Computed values

Q: What does r²SCAN+rVV10 give for a freestanding sheet of WS₂ (parallel bilayer, S-on-S stacking)?
A: The bilayer binding energy is 0.221 J m⁻².

Q: What does r²SCAN+U+rVV10 give for CsMnBr₃ (#194)?
A: The atomic volume is 32 Å³/atom.
When it is measured, the volume is 32.76 Å³/atom (diffraction).